Calculated properties

[r2SCAN+rVV10] YAuGe in P6₃mc: volume = 20.6 Å³/atom; vs lab value: volume = 20.52 Å³/atom (diffraction)
[GGA-PBEsol] NbPdSi in Pnma, biaxially strained by +2.4% in the (010) plane: volume = 15.1 Å³/atom